Calculated properties

Crystal  Symmetry  System  Functional  Remark  ω_max(Γ) [cm-1]  experiment
CaCoGeSi₂  I4mm, tetragonal  -  PET-OMat-S (machine-learned potential)  without LO-TO splitting  373  -
TaReS₃Te  P3m1, trigonal  -  rev-vdW-DF2  without LO-TO splitting  382  -
fluorine (F)  R-3m, rhombohedral  -  LDA  without LO-TO splitting  975  -
wurtzite indium antimonide  P6₃mc, hexagonal  biaxially strained by -3% in the (0001) plane  PET-OMAD-S (machine-learned potential)  without LO-TO splitting  183  unstrained InSb (zincblende, F-43m): highest zone-centre phonon 179.6 cm⁻¹ (300 K, polarized micro-Raman)
CuBS2  I-42d  +4.5% uniaxial strain along [001]  PBEsol  without LO-TO splitting  634  -
Hg₄Zn₂S₃Se₃  P3m1, trigonal  under biaxial strain of -2.25% in the (0001) plane, other dimensions fixed  Stillinger-Weber (force field)  without LO-TO splitting  436  -
indium fluoride (InF₃)  R-3c, rhombohedral  -  r2SCAN  without LO-TO splitting  597  -
ZrGe₃  Cmcm, orthorhombic  -  PET-MAD-S 1.6 (machine-learned potential)  without LO-TO splitting  255  -
NaCrTiS4  Cm  at 2.5 GPa  PBEsol  without LO-TO splitting  412  -
MgIn₂P₂  P6₃/mmc, hexagonal  -  PET-OMAD-S (machine-learned potential)  without LO-TO splitting  276  -
arsenic pentasulfide (As₂S₅)  Fdd2, orthorhombic  -  LDA  without LO-TO splitting  502  -
BaVOF₅  Pbcm, orthorhombic  -  r2SCAN  without LO-TO splitting  1067  -
InAl3AsPSb2  I212121  -  MACE-MPA-0 (machine-learned potential)  without LO-TO splitting  365  -
Pb4MgS5  R-3m  -  HSE06  without LO-TO splitting  287  -
27H-silicon carbide  -  -  r2SCAN  without LO-TO splitting  971  SiC (3-layer polytype, F-43m): highest zone-centre phonon 795 cm⁻¹ (Raman)
vanadium dioxide (VO₂)  Fm-3m, cubic  constrained to the CrO₂ lattice  PET-OMat-S (machine-learned potential)  without LO-TO splitting  560  unstrained VO2 (low-temperature phase, P21/c): highest zone-centre phonon 710 cm⁻¹ (infrared-active, E perpendicular to a_m, infrared spectroscopy)
ZnFeAlO₄  Imma, orthorhombic  -  r2SCAN+U  without LO-TO splitting  714  -
CaV₄O₉  P4/n, tetragonal  -  r2SCAN+U  without LO-TO splitting  1024  -
Ca₂LaAgF₈  I4/mmm, tetragonal  -  r2SCAN  without LO-TO splitting  421  -
Ba₃Ga₂O₆  I4/mmm, tetragonal  constrained to the Sr₃Ga₂O₆ lattice  LDA  without LO-TO splitting  701  -
Cu₄SnAs₁₀  R3m, rhombohedral  -  PET-OMat-S (machine-learned potential)  without LO-TO splitting  259  -
ZnInGaSe3Te  P1  -  r2SCAN  without LO-TO splitting  238  -
Hg5S2SeTe2  I-4m2  -  PBEsol  without LO-TO splitting  229  -
Mg₄P₆ON₁₂  I-43m, cubic  -  r2SCAN  without LO-TO splitting  1144  -